Computed values

| formula | space group | case | theory | remark | result | expt. |
|---|---|---|---|---|---|---|
| monoclinic Cr3CuO8 | C2/m, No. 12 | - | r2SCAN+U | - | Curie-Weiss temperature θCW 43 K | - |
| orthorhombic NiP (nickel monophosphide) | Cmcm, No. 63 | - | r2SCAN | doubtful: the average over energy may be far from the value at the Fermi level itself, and can even change the other way | DOS near EF (about ±0.2 eV) 0.389 states/eV per atom | - |
| hexagonal Ga4Sc3Ge2 | P-62m, No. 189 | - | r2SCAN | - | Im ε_inter at ħω = 0.5 eV 37; Im ε_inter at ħω = 0.75 eV 46; Im ε_inter at ħω = 1 eV 48; Im ε_inter at ħω = 1.25 eV 44; Im ε_inter at ħω = 1.5 eV 44; Im ε_inter at ħω = 2 eV 25 | - |
| orthorhombic VSr3O6 | Cmc21, No. 36 | - | r2SCAN | - | elastic constant C11 107 GPa; elastic constant C12 34.4 GPa; elastic constant C13 51.8 GPa; elastic constant C22 85.2 GPa; elastic constant C23 50.9 GPa; elastic constant C33 112 GPa | - |
| tetragonal NpAsS | P4/nmm, No. 129 | - | HISS | - | maximum local spin moment 3.555 Bohr magnetons | - |
| In3AlO6 | R-3 | N on O's site, site 18f at 0.02 0.2 0.4, in the growth that favours it most | r2SCAN with HSE06 band edges | - | defect formation energy ΔHD,q (q = +3, EF = EV) -0.23 eV; defect formation energy ΔHD,q (q = +1, EF = EV) 1.84 eV; defect formation energy ΔHD,q (q = 0, EF = EV) 3.04 eV; defect formation energy ΔHD,q (q = -1, EF = EV) 5.15 eV | - |
| orthorhombic Al4PtIrSr2 | Amm2, No. 38 | - | r2SCAN | - | bulk modulus B 65 GPa | - |
| tetragonal WOBr4 (tungsten oxytetrabromide) | I4, No. 79 | - | r2SCAN+rVV10 shifted to the HSE06 gap | - | computed E_onset − Eg 0.00 eV; direct absorption onset at α = 10 μm⁻¹ 1.96 eV; coefficient of direct absorption for 589 nm light 17 per μm; ideal solar conversion efficiency of a 0.5 micron thick PV cell without phonon-assisted absorption 26.8 % | - |
| cubic Ba4LiSb3O12 | Im-3m, No. 229 | - | r2SCAN shifted to the HSE06 gap | - | static index of refraction (electronic only) 1.96; clamped-ion dielectric permittivity ε(∞) 3.85; n(589 nm) 2.00; Abbe number 34; direct absorption onset at α = 1 μm⁻¹ 3.93 eV; computed E_onset − Eg 0.42 eV | - |
| LiCo2GaO4 | I-42m | - | PBEsol | not the ground state; without LO-TO splitting | top zone-centre optical mode 605 cm⁻¹ | - |
| monoclinic SnPb2CaTe4 | P2/m, No. 10 | - | evGW0@PBEsol | - | computed largest gap near EF 0.760 eV; computed energy gap between occupied and unoccupied states 0.760 eV | - |
| GaAl3N2As2 | P3m1 | - | PBEsol | - | DOS near EF (about ±0.2 eV) 0.106 states/eV per atom | - |
| Mg4LaAl3 | P4/mmm | - | PBEsol | - | computed band gap 0.00 eV | - |
| rhombohedral Rh3NaRb2F12 | R-3m, No. 166 | - | r2SCAN | - | energy above the ground-state hull 31 meV/atom; E_coh 3.89 eV per atom; mass density 4.22 g cm⁻³ | - |
| rhombohedral LaBr3 (lanthanum bromide) | R-3, No. 148 | - | HSE06+D3 | - | computed band gap 5.34 eV | LaBr3 (P63/m): band gap = 5.9 eV |
| post-aragonite strontium carbonate | - | - | r2SCAN | without LO-TO splitting | top zone-centre optical mode 1483 cm⁻¹ | SrCO3 (Pnma): highest zone-centre phonon = 1546 cm⁻¹ (298 K, Raman spectroscopy) |